DFT results

BiZr₂Ti₂Sb (Cmcm, No. 63) by hybrid DFT (HSE06) -> calculated energy gap 0.00 eV
Zn₄Cd₄Se₇Te (P3m1, No. 156) by hybrid DFT (HSE06) -> calculated energy gap 0.75 eV
MoNa₇K₈C₁₆ (Pm, No. 6) by hybrid DFT (HSE06) -> calculated energy gap 1.17 eV
La₂PH₃ (P-3m1, No. 164) by hybrid DFT (HSE06) -> calculated energy gap 1.51 eV
ZnPbO₂ (Pbca, No. 61) by hybrid DFT (HSE06) -> calculated energy gap 3.22 eV
ScSe₂, thin film exposing the (001) face, about 10 Å thick, with sulfur in place of the outermost selenium by DFT (PBEsol) -> calculated energy gap 0.99 eV
C₅H₁₂Br₃Cu₂N (P-1, No. 2) by hybrid DFT (HSE06) -> calculated energy gap 3.73 eV
tetragonal zinc diphosphide by DFT (PBEsol) -> calculated energy gap 1.32 eV; vs experimental value: band gap 2.21 eV (optical spectra)